Calculated properties

| Compound | Symmetry | Case | Theory | Result | measured |
|---|---|---|---|---|---|
| C10H2I2O2S2 | P21/c | - | r2SCAN+rVV10 | m*$_{DOS}$ (electrons) 5.5 mₑ; conduction band effective density of states N$_c$ at 300 K 3.3e+20 cm^-3; gap to the next-higher conduction band 0.00 eV; hole mass 1.6 mₑ; density of states effective mass of holes 2.7 mₑ; valence-band effective DOS at 300 K 1.1e+20 cm^-3 | - |
| La$_2$HfSe$_5$ | No. 62 | - | HSE | theoretical energy band gap 1.42 eV | - |
| HgO2 | Pa-3 | at 5 GPa | MACE-MPA-0 (machine-learned potential) | V/N 14.0 Å^3/atom | HgO2 (Pbca) at ambient pressure: volume 14.62 Å³/atom (diffraction) |
| Ba$_2$Pt$_3$AuSn$_4$ | No. 115 | - | r²SCAN | small-sphere absorption in water over the 400–700 nm range 29 μm²/μm³; small-sphere absorption in water over the 700–1350 nm range 5.4 μm²/μm³ | - |